Calculated properties

According to SevenNet-0 (machine-learned potential), Heusler Ru₂VSi (at 2.5 GPa) (remark: not the ground state) has a cell volume per atom of 13.0 Å^3/atom.

According to r2SCAN with hybrid band edges, the Ta₀.₇Ti₀.₃O₂.₃₅/GaN interface (remark: a learned potential made the glass) has a valence band offset Ev(GaN) − Ev(Ta₀.₇Ti₀.₃O₂.₃₅) of 1.066 eV.

According to DFT (r2SCAN), SrCF (space group C2/m) has an E(VB) − E(VB−1) of 0.61 eV.

According to DFT (r2SCAN), TiPtAl (space group P63/mmc) has a ⟨μ_spin(Ti)⟩ including induced moments of 0.53 μ_B.

According to r2SCAN shifted to the HSE06 gap + SOC, Zr2Ru3Bi2 (space group R3m) has a theoretical optical absorption onset relative to Eg of 0.15 eV, a threshold energy for direct absorption of 10 per micrometer of 1.34 eV, a direct-transition absorption coefficient α(589 nm) of 49 per μm and a limiting efficiency of a 0.5-micrometre-thick solar cell based on the direct absorption spectrum of 18.9 %.

According to r2SCAN + SOC, conduction electrons in SnNa₈Si₆O₁₈ (space group R3̄m) has a Seebeck coefficient (1e+18 cm⁻³ doping, 600 K) of -494 μV K⁻¹, a Seebeck coefficient (1e+19 cm⁻³ doping, 600 K) of -298 μV K⁻¹ and a Seebeck coefficient (1e+20 cm⁻³ doping, 600 K) of -124 μV K⁻¹.

At the DFT (r2SCAN) level, InPd₉Fe₂ (space group P4/mmm) shows a mean Bader basin volume V_Bader of Fe of 10.8 Å^3, a mean Bader basin volume V_Bader of Pd of 15.9 Å^3 and a mean Bader basin volume V_Bader of In of 14.5 Å^3.

At the hybrid DFT (HSE06) level, SnGaS₃Cl (space group R3̄) shows a theoretical minimum direct band gap of 2.77 eV.

According to DFT (r2SCAN), VRhPt4 (space group Cmc21) has a shear modulus of 114 GPa, a Young's modulus of elasticity of 296 GPa, a Poisson's ratio ν of 0.30, a ρ_calc of 17.7 g/cm^3, an incompressibility K of 249 GPa and a universal anisotropy index A^U of 0.47.

According to r2SCAN+rVV10, cubic ScPd₃(100)/cubic Si(100) has a d_min (film–substrate) of 2.37 Å and a dipole-induced potential shift at the interface of -0.396 eV.

At the hybrid DFT (HSE06) level, Sn₄Ir (space group Ccce) (-3.6% biaxial strain in the (010) plane) (remark: doubtful) shows an average DOS within approximately ±0.2 eV of the Fermi level of 0.242 states/eV per atom.

At the DFT (r2SCAN) level, the C_{O} defect in melt-quenched amorphous O₆₀Al₄₀ (mean over sites, Fermi level at the valence band's top, against graphite and O2 molecules) (remark: the same calculation in HSE06 failed its lab check; a learned potential made the glass) shows a formation energy of the defect with charge +2 of 5.25 eV, a formation energy of the defect with charge +1 of 7.05 eV, a formation energy of the defect with charge 0 of 9.05 eV, a formation energy of the defect with charge -1 of 11.15 eV and a formation energy of the defect with charge -2 of 14.69 eV.

At the DFT (r2SCAN) level, KIO₂F₂ (space group Pca2₁) shows a conduction-band Fröhlich electron–phonon coupling constant of 5.85, a hole–LO-phonon Fröhlich coupling αh of 12.3 and a mean longitudinal optical phonon energy of 36 meV.

According to DFT (r2SCAN), CuLiKF₆ (space group C2/m) has a cell volume per atom of 12.9 Å^3/atom.

According to DFT (r2SCAN), AlZn₃Cu₄Ca₂ (space group P4̄m2) has an absorptive part of the interband relative permittivity at 3 eV of 3.7 and an absorptive part of the interband relative permittivity at 5 eV of 4.5.

According to DFT (r2SCAN), Y₄N₂Br₃Cl₃ (space group Cm) has an effective mass of electrons of 1.38 m_0.

According to WC, SrVS3 (space group Pm-3m) (on the lattice of SrSiS3) has a theoretical band gap Eg of 0.00 eV.

At the HSE06 + SOC level, the AlₓGa₁₋ₓSb (x = 0.4375)/InP₁₋ₓSbₓ (x = 0.375) heterojunction, coherently strained to (001)-oriented Al₀.₄₃₇₅Ga₀.₅₆₂₅Sb shows a conduction band offset Ec(InP₀.₆₂₅Sb₀.₃₇₅) − Ec(Al₀.₄₃₇₅Ga₀.₅₆₂₅Sb) of -0.825 eV, a valence band offset Ev(Al₀.₄₃₇₅Ga₀.₅₆₂₅Sb) − Ev(InP₀.₆₂₅Sb₀.₃₇₅) of 0.219 eV, a theoretical band gap Eg of Al₀.₄₃₇₅Ga₀.₅₆₂₅Sb of 1.125 eV and a theoretical band gap Eg of InP₀.₆₂₅Sb₀.₃₇₅ of 0.519 eV.

At the r2SCAN+rVV10 level, C₆H₆BrClKNO₃S (space group P2₁/c) shows a cell volume per atom of 12.6 Å^3/atom. When it is measured, the volume is 13.23 Å³/atom (293 K, diffraction).

At the DFT (r2SCAN) level, InRhLa (space group P6̄2m) shows a plasma frequency along the a axis of 2.9 eV and a plasma energy along the c axis of 3.9 eV.

At the r2SCAN with HSE06 band edges level, Li on Ca's site in K2Ca6Si4O15 (space group P2/c) (site 2e at 0 0.7 0.25, in the growth that favours it most) (remark: further charges may be stable) shows an E_form at the VBM (q = 0) of 1.32 eV and an E_form at the VBM (q = -1) of 2.79 eV.

According to r2SCAN+rVV10, ZnCuAgGeTe₄(001) surface (space group I4̄) (terminated by a half-occupied layer of Te over ZnGe) has an electron work function of 4.84 eV.

According to r2SCAN+D3(BJ), ZrNaO₃ (space group C2/m) has an orientationally averaged electronic relative permittivity εr,∞ of 3.569 and a n∞ (orientational average) of 1.889.

According to HSEsol, NbWNi2Rh2 (space group Imm2) has a cell volume per atom of 13.3 Å^3/atom.

According to hybrid DFT (HSE06), the Sn_{In} defect in ordered In₀.₅Ga₁.₅O₃ (space group Cm) (remark: The perfect crystal gains by a distortion that a defect or a carrier set off in another calculation, so it is probably unstable at 0 K, and these numbers are for the undistorted form) has a transition level ε(+/0) measured from the VBM of 3.33 eV and a transition level ε(+/0) measured down from the CBM of 0.02 eV.

At the DFT (r2SCAN) level, ScRbCs₂F₆ (space group Fm3̄m) (on the lattice of Cs2RbAlF6) shows a lowest optical phonon frequency at Γ (imaginary shown as negative) of -54.62 cm-1, an orientationally averaged electronic relative permittivity εr,∞ of 2.329, a n∞ (orientational average) of 1.526 and a signed birefringence (nε − nω) of 0.000.

At the DFT (r2SCAN) level, Ga₁₆Co₇Sc (space group C2/m) shows an energy relative to the most stable decomposition products of 97 meV/atom and a DOS(EF) of 0.31 per eV per atom.

At the PBEsol+DMFT level, NiCo₅Pd₄ (space group P6̄m2) shows a largest persistent d-electron local moment in the paramagnet of 1.474 μ_B, a highest instantaneous on-site magnetic moment of the d electrons of 1.846 μ_B and a m*/m_band of 3.167.

According to r2SCAN with HSE06 band edges, the Sn_{In} defect in InScY₂S₆ (space group R3) has a number of unpaired spins in charge state +1 of 0.00, a number of unpaired spins in charge state 0 of 1 and a number of unpaired spins in charge state -1 of 0.00.

At the DFT (r2SCAN) level, the neutral Vac_{Rh} defect in In₃Rh (space group P4₂/mnm) (Rh-rich) shows an unrelaxed formation energy E_f of 2.18 eV and a variation of the total magnetic moment of 0.0 μ_B.

According to r2SCAN+rVV10, SnTe2 (space group P-3m1) has a cell volume per atom of 32.2 Å^3/atom.

According to DFT (r2SCAN), NiRuCuSi (space group F-43m) has an absorptive part of the interband relative permittivity at 3 eV of 13 and an absorptive part of the interband relative permittivity at 5 eV of 6.5.